Simulation summary

Q: What does r2SCAN give for a self-trapped hole in Li7TaO6 (space group R3)?
A: The E_trap is 0.92 eV, the height of the level above the top of the valence band is 2.44 eV, the strain energy of the distorted lattice is 1.52 eV and the hopping activation energy Ea is 0.43 eV.

Q: What does PBEsol give for orthorhombic ZnIr3La4 (space group Pmm2, No. 25)?
A: The volumetric mass density is 10.47 g/cm³, the avg. NN distance rNN is 2.832 Å, the a is 3.977 Å, the length of lattice vector b is 4.413 Å, the c-axis lattice parameter is 10.83 Å and the average distance from the Ir site to its 9 nearest neighbors is 3.000 Å.

Q: What does r2SCAN give for the rhombohedral BiBaO3 (11-20) surface (space group R-3, No. 148) (outermost layer O, subsurface O and O)?
A: The mean in-plane tensile surface stress is 0.0 N/m.

Q: What does HSE06 give for K3Ag3Bi2 (space group R-3m)?
A: The calculated Eg (direct) is 1.49 eV, the calculated band gap with SOC is 1.11 eV and the calculated spin-orbit-corrected direct band-gap energy is 1.11 eV.

Task: estimate the r²SCAN+rVV10 result for monoclinic ordered Mg0.5Hg0.5Se (space group P2_1/m, No. 11) (temperature: 300 K).
Answer: frequency at which the normalised accumulated lattice thermal conductivity reaches 50% 39 1/cm and frequency at which the normalised accumulated lattice thermal conductivity reaches 90% 123 1/cm

Task: estimate the r2SCAN result for orthorhombic CuCo2Ge2 (space group Pnma, No. 62).
Answer: volumetric mass density 8.47 g/cm³, energy relative to competing phases 127 meV per atom, crystal binding energy relative to isolated atoms 4.18 eV/atom and D(EF) 0.44 per eV per atom

Q: What does r2SCAN give for cubic AlFeCrHf (space group F-43m, No. 216)?
A: The hull distance is 84 meV per atom, the crystal binding energy relative to isolated atoms is 4.74 eV/atom, the volumetric mass density is 8.84 g/cm³ and the E_form (SOC) is -0.220 eV/atom.

Q: What does r²SCAN+DMFT at 600 K with a fixed double counting, paramagnetic give for trigonal MnV6Ta3Si2 (space group P3m1, No. 156) (double counting: fixed, bands: r2scan, kelvin: 600)?
A: The energy gap from paramagnetic DMFT is 0.0 eV, the ratio of the DMFT effective mass to the band mass is 1.32, the long-time local moment from DMFT is 1.06 μ_B and the DMFT local moment μ_loc (instantaneous) is 2.41 μ_B.

Q: What does HSE06 give for tetragonal GaAl2CuLa (space group I4mm, No. 107)?
A: The heat of formation is -0.6 eV/atom.

Q: What does r2SCAN give for EuPdCuP2 (space group I-4m2)?
A: The average partial charge on europium by Bader partitioning is 1.39 e, the average partial charge on palladium by Bader partitioning is -0.31 e, the average partial charge on copper by Bader partitioning is 0.25 e and the average partial charge on phosphorus by Bader partitioning is -0.66 e.

Task: estimate the r²SCAN+rVV10 with HSE06 band edges result for I4/mmm Sr4As2O(110) on P-3m1 Mg3Sb2(10-11).
Answer: VBO (Sr4As2O − Mg3Sb2) -0.86 eV and CBO (Sr4As2O − Mg3Sb2) 0.37 eV

Q: What does r2SCAN give for monoclinic CrMn2Tl3S6 (space group C2/m, No. 12)?
A: The band center ε_3d − EF of occupied Cr states is -2.59 eV, the sulfur 3p occupation number per atom is 4.7 and the band center ε_3p − EF of occupied S states is -3.28 eV.

Q: What does r2SCAN give for tetragonal Bi2PtFeZr2 (space group I-42d, No. 122) (temperature: 600 K)?
A: The frequency at which the normalised accumulated lattice thermal conductivity reaches 50% is 48 1/cm and the frequency at which the normalised accumulated lattice thermal conductivity reaches 90% is 101 1/cm.

Task: estimate the r2SCAN result for cubic Ni16Ca6Si7 (space group Fm-3m, No. 225).
Answer: volumetric mass density 5.74 g/cm³, energy relative to competing phases 63 meV per atom, crystal binding energy relative to isolated atoms 4.58 eV/atom and D(EF) 0.67 per eV per atom

Q: What does r²SCAN+rVV10 give for tetragonal CrCs4S4 (space group P4_2/nmc, No. 137)?
A: The effective mass of electrons is 5.70 m0.

Q: What does r2SCAN give for tetragonal ordered NiGa0.2Al0.8 (space group P4/mmm, No. 123)?
A: The stiffness matrix element C11 is 226 GPa, the stiffness matrix element C12 is 153 GPa, the stiffness matrix element C13 is 154 GPa, the stiffness matrix element C33 is 227 GPa, the stiffness matrix element C44 is 127 GPa and the stiffness matrix element C66 is 129 GPa.

Q: What does r2SCAN give for GdPdSbO6 (space group P312)?
A: The EFG Vzz (Gd) is -9.63 ×10²¹ V/m², the EFG asymmetry parameter η at the Gd site is 0.00, the absolute value of eQV_zz/h at the gadolinium nucleus is 296 MHz, the Gd NQR frequency ν_NQR (highest line) is 148 MHz, the EFG Vzz (Sb) is 5.09 ×10²¹ V/m² and the EFG asymmetry parameter η at the Sb site is 0.00.

Task: estimate the PBEsol result for triclinic Hg2Zn2Cd2S3Se3 (space group P1, No. 1) (P1 site ordering, fraction of unlike pairs = 75%).
Answer: heat of formation -0.5 eV/atom

Task: estimate the r2SCAN result for orthorhombic Cr2ScYB8 (space group Pmc2_1, No. 26).
Answer: electronic density of states at the Fermi level N(EF) 0.041 per eV per atom

Task: estimate the r²SCAN+rVV10 result for trigonal Y5C18P4 (space group P-3m1, No. 164).
Answer: magnetic moment 0.0 μB/atom

Q: What does r2SCAN give for tetragonal Sn2InLa (space group P4/mmm, No. 123)?
A: The heat of formation is -0.6 eV/atom.

Task: estimate the r2SCAN result for chalcopyrite In0.5Al0.5As.
Answer: powder SHG coefficient 53.6 pm/V, largest nonlinear optical coefficient d with fundamental and second harmonic polarised in the same direction 73.2 pm/V and Miller's delta 0.079 pm/V

Q: What does r²SCAN + SOC give for monoclinic InMn2NaCl6 (space group C2/c, No. 15)?
A: The magnetocrystalline anisotropy energy per unit volume is 0.0040 MJ/m³ and the magnetic anisotropy energy (MAE) is 0.0033 meV per magnetic atom.

Task: estimate the r²SCAN+rVV10 result for orthorhombic C2H5LiO2 (space group Pbca, No. 61).
Answer: minimum H–O interatomic distance 1.07 Å, minimum H–C interatomic distance 1.10 Å and minimum Li–O interatomic distance 1.88 Å

Task: estimate the r2SCAN result for orthorhombic Pd2Rb3O4 (space group Cmcm, No. 63).
Answer: average volume per atom 19 Å³/atom

Task: estimate the r2SCAN result for trigonal Zn2Pd2MgBa (space group P-3m1, No. 164) (biaxially strained by -0.5% in the (11-20) plane).
Answer: lowest zone-center optical phonon frequency (negative if imaginary) 60.27 1/cm

In experiments on C6H5O3PSn (Cc), the volume is 12.30 Å³/atom (293 K, diffraction).
Task: estimate the r²SCAN+rVV10 result for monoclinic C6H5O3PSn (space group Cc, No. 9).
Answer: average volume per atom 11 Å³/atom

Task: estimate the r2SCAN result for orthorhombic AlAg2 (space group Pnma, No. 62).
Answer: interband ε2 averaged over 800–2500 nm 18

Q: What does r²SCAN+U give for cubic CrAcO3 (space group Pm-3m, No. 221)?
A: The average partial charge on chromium by Bader partitioning is 1.86 e, the average partial charge on actinium by Bader partitioning is 2.27 e and the average partial charge on oxygen by Bader partitioning is -1.38 e.

Q: What does r2SCAN give for orthorhombic Au2LaSb (space group Pmmn, No. 59)?
A: The unscreened Drude plasma frequency ħω_p is 3.55 eV, the unscreened plasma energy (minimum over polarisation directions) is 2.93 eV, the lowest plasmon energy ħω_pl is 12.67 eV, the plasmonic figure of merit −ε′/ε″ at 633 nm is 0.11, the solar absorptance αs (opaque) is 43 % and the daylight transmittance of a 10 nm film is 29 %.

In experiments on BiInS3 (Pnma), the band gap is 1.3 eV (film, 500 nm, optical absorption).
Q: What does HSE06 give for BiInS3 (space group P21/m)?
A: The calculated energy gap is 1.7 eV.

Task: estimate the r2SCAN result for a ZrNi2Ga contact to CdSe (0001).
Answer: interfacial energy σ -0.42 J/m^2